With r2SCAN+U, at 300 K with vibrations, we obtain for rutile NiF2 (space group P42/mnm) an atomic volume at 300 K with phonon contributions (r2SCAN+U) of 11.29 Å3/atom. As measured, it has a volume of 11.11 Å³/atom (diffraction).